DFT results

We ran DFT (r2SCAN) on orthorhombic MgZrZn₃ (Cmcm) and found that its interband contribution to ε2 at 3 eV is 15 and its interband contribution to ε2 at 5 eV is 7.0.
As measured, Ni3V2O8 (Cmce) has a volume of 10.65 Å³/atom (diffraction). When Ni3V2O8 (Cmce) is calculated with rVV10, the cell volume per atom is 10.9 Å³ per atom.
We ran DFT (r2SCAN) on orthorhombic Ti₈PbGe₃ (Imm2) and found that its lowest optical-branch frequency at the BZ center (negative for an imaginary mode) is 94.06 cm^-1.
When Ti6IrN4 (Cmcm) is calculated with DFT (r2SCAN), the ΔEf is -1.64 eV/atom.